Simulation summary

As2BeK4 (#166) / DFT-PBE / volume: 35.1 Å³ per atom [observed: volume 34.33 Å³/atom (diffraction)]